First-principles data

1. monoclinic InAl2Sb3 (Cc): PBEsol, with the gap widened to HSE06's ion-clamped dielectric constant (Eg increased to the HSE06 value) 11.1, static permittivity εs (HSE06-corrected band gap) 12.7
2. tetragonal MnZn3Te4 (P-42m), Bi at the Te position, 1 in every 16 substituted: mBEEF total spin magnetic moment of the cell 0.999 Bohr magnetons, largest atomic spin magnetic moment 4.349 Bohr magnetons
3. tetragonal ScHf3Ir12 (P4/mmm): r²SCAN position of the reflectivity dip 450 nm, R at the reflectance dip 41 %
4. orthorhombic ordered AlP0.2As0.8 (Imm2), in the Ga5PAs4 lattice: r²SCAN mean nearest-neighbour (NN) spacing 2.418 Å, ⟨dNN⟩ (Al site, 4-fold coordination) 2.435 Å
5. orthorhombic MoAl3 (Immm): r²SCAN volume-normalised absorption cross-section of a small spherical particle in water over 400–700 nm 6.5 μm²/μm³, volume-normalised absorption cross-section of a small spherical particle in water over 700–1350 nm 3.6 μm²/μm³
6. rhombohedral Sc2SbTe (R3m): PET-OMat-S (machine-learned potential) volume 25.9 A^3/atom
7. orthorhombic Zr2Be3Si (Fmmm): r²SCAN bulk modulus K 135 GPa
8. tetragonal Sr3Cl2F4 (I4/mmm): r2SCAN+U, scaled to measurement Mn²⁺ luminescence energy from r2SCAN+U 2.44 eV
9. tetragonal CrNi15Zn4 (P4/mmm): r²SCAN formation enthalpy -0.09 eV/atom
10. monoclinic K3La(AsO4)2 (P21): HSE06 theoretical Eg 6.01 eV
11. MnAuTe4 (P2/m): r2SCAN+rVV10 d ln M/d ln V 0.27, hydrostatic bulk modulus 30.0 GPa
12. orthorhombic IrVO5 (Pnma): r2SCAN+U formation enthalpy -1.52 eV/atom
13. Th6Mn23-type Yb6Fe23 (Fm-3m): r²SCAN saturation magnetisation μ_0M_s 1.60 T, P(EF) -79 %
14. Na2Sb2(C2O4)F6 (C2/c): r²SCAN Na a-axis RMS displacement at 298 K 0.139 Å, rms displacement u_rms of Na along [010] at T = 298 K 0.132 Å, rms thermal displacement of Na atoms parallel to c at 298 K 0.153 Å, Sb a-axis RMS displacement at 298 K 0.107 Å, rms displacement u_rms of Sb along [010] at T = 298 K 0.127 Å, rms thermal displacement of Sb atoms parallel to c at 298 K 0.122 Å
15. GaP, N at the P position next to N at the P position: HSE06 (remark: shallow levels aren't counted) max. stable charge state 0 e, q_min (most negative stable charge) -1 e
16. monoclinic FeCO3 (C2/c): r2SCAN+U stiffness coefficient c11 232 GPa, stiffness coefficient c12 132 GPa, stiffness coefficient c13 80.8 GPa, stiffness coefficient c22 194 GPa, stiffness coefficient c23 82.6 GPa, stiffness coefficient c33 144 GPa
17. 3R-CuAlO2: PBEsol (remark: without LO-TO splitting) highest optical phonon frequency at Γ 756 cm-1 [expt.: highest zone-centre phonon = 767 cm⁻¹ (delafossite, powder, Raman spectroscopy)]
18. monoclinic ordered Na0.75Li0.25AgF2 (C2/m): r²SCAN number of electrons in occupied 4d states per Ag atom 9.9, VBM-referenced center of mass of the occupied Ag 4d partial DOS -1.18 eV, number of electrons in occupied 2p states per F atom 5.8, VBM-referenced center of mass of the occupied F 2p partial DOS -3.20 eV
19. monoclinic YZn2Al3 (C2/m): r²SCAN real part of the relative permittivity at 633 nm -6.9, imaginary part of the relative permittivity at 633 nm 33
20. monoclinic Ba2CaSn2Sb4 (C2/m): r2SCAN+rVV10 unscreened intraband plasma energy 2.72 eV, minimum unscreened ħω_p over polarizations 1.46 eV, lowest plasmon energy ħω_pl 11.66 eV, total solar absorptance of an opaque surface 52 %, luminous transmittance of a 10 nm thick film 27 %, spectral extent of optical hyperbolicity 0.00 eV
21. ZnSiP (Cm): r2SCAN+rVV10 average on-site harmonic force constant for zinc 113 N/m, average on-site harmonic force constant for silicon 203 N/m, average on-site harmonic force constant for phosphorus 188 N/m
22. SnO monolayer/Pt(111): r2SCAN+rVV10 with HSE06 band edges (remark: this method failed a lab check: a barrier's change between two contacts, against spectra) electron injection barrier 1.753 eV, hole injection barrier 2.236 eV
23. tetragonal TiVC (P4/nmm): MACE-MPA-0 (machine-learned potential) lowest optical-branch frequency at the BZ center (negative for an imaginary mode) 191.0 cm-1
24. cubic HfNi4Cu (F-43m), in the TaNi4Cu lattice: PBEsol e-ph coupling constant 0.168, electronic MFP λe (T = 300 K) 8.959 nm
25. cubic PtIn6Ge2O9 (Fm-3m), Eu at the In position, Δμ at the growth limit of lowest defect ΔHf: r2SCAN with HSE06 band edges formation energy ΔEf with the Fermi level at the center of the bandgap 1.51 eV
26. orthorhombic Hf2AgAu (Pmma): r²SCAN volume-normalised absorption cross-section of a small spherical particle in water over 400–700 nm 10 μm²/μm³, volume-normalised absorption cross-section of a small spherical particle in water over 700–1350 nm 4.4 μm²/μm³
27. orthorhombic Zr2Pd3Si4 (Cmce): r²SCAN zz component of the Zr electric-field-gradient tensor in its principal axis system -7.07 ×10²¹ V/m², quadrupole asymmetry parameter for zirconium 0.57, abs(CQ) for Zr 30.1 MHz, highest nuclear quadrupole resonance frequency of zirconium 8.54 MHz
28. orthorhombic Ca2SnO4 (Pnma): RS-DDH theoretical minimum direct energy gap 5.311 eV [expt.: Ca2SnO4 (Pbam): band gap = 5.05 eV]
29. monoclinic SiO2 (P21/c): r2SCAN shifted to the HSE06 gap zero-frequency electronic refractive index 1.47, high-frequency dielectric constant 2.17, refractive index at 589 nm 1.48, static electronic birefringence 0.002, double refraction for 589 nm light 0.003, Abbe no. 91 [expt.: SiO2 (amorphous): electronic permittivity = 2.25; SiO2 (amorphous, fused silica): refractive index = 1.484 (at 313.2 nm); SiO2 (quartz, P3121): size of the birefringence = 0.0091 (single crystal, at 600 nm)]
30. HoHSe (P-6m2), (0001) surface, ending in half a plane of Se over HoH: r²SCAN out-of-plane displacement of outer selenium atoms (positive away from the slab centre) -0.10 Å
31. orthorhombic Ca2AgAu2Zn (Ibam): r²SCAN volume-normalised absorption cross-section of a small spherical particle in water over 400–700 nm 25 μm²/μm³, volume-normalised absorption cross-section of a small spherical particle in water over 700–1350 nm 5.4 μm²/μm³
32. tetragonal Ba2YTaO6, H interstitial defect, Δμ at the growth limit of lowest defect ΔHf: r2SCAN with HSE06 band edges E_form at the VBM (q = +1) -1.58 eV, E_form at the VBM (q = -1) 6.43 eV